Calculated properties

Calculations on Ca₃Bi₄ intermetallic [#63] with r2SCAN+rVV10 yield a volume of 31.9 Å³ per atom.
With PBE0, we obtain for Pb3Bi(PO4)3 [Cc] a volume of 15.1 Å³ per atom.
With r²SCAN, we obtain for α-cadmium sulfate [#31] a volume of 12.2 Å³ per atom. In the lab, CdSO4 (Pmn21) shows a volume of 12.12 Å³/atom (diffraction).
With PBEsol, we obtain for Mg₃Cd₅S₈ (magnesium cadmium sulfide) [#160] a volume of 23.9 Å³ per atom.
With PBEsol, we obtain for willemite-II silicon nitride a volume of 9.6 Å³ per atom. When Si3N4 (P63/m) is measured, the volume is 10.39 Å³/atom (150 K, diffraction).
Calculations on PbCdSn₂Te₄ (lead cadmium tin telluride) [#10] (-2.4% [001] uniaxial strain) with PET-OMat-S (machine-learned potential) yield a volume of 32.3 Å³ per atom.
With r2SCAN+rVV10, we obtain for GeSb₄Se₇ [#164] (at 2 GPa) a volume of 25.1 Å³ per atom.
With HSE06, we obtain for BiGaO₃ (bismuth gallium oxide) [#161] a volume of 12.2 Å³ per atom.
With PBEsol, we obtain for V2ZnHg3Ga2 [Fmmm] a volume of 16.4 Å³ per atom.
With MACE-MPA-0 (machine-learned potential), we obtain for cubic antiperovskite Ba₃SnO (+1.2% isotropic strain within the (110) plane) a volume of 33.7 Å³ per atom. When unstrained Ba3SnO (Pm-3m) is measured, the volume is 32.34 Å³/atom (diffraction).
With r²SCAN, we obtain for Na₅Pr₄Ge₄O₁₆F [#82] a volume of 14.0 Å³ per atom.
With r2SCAN+SOC, we obtain for rock salt cadmium sulfide [#225] a volume of 20.3 Å³ per atom. Experimentally, CdS (F-43m) has a volume of 24.81 Å³/atom (diffraction).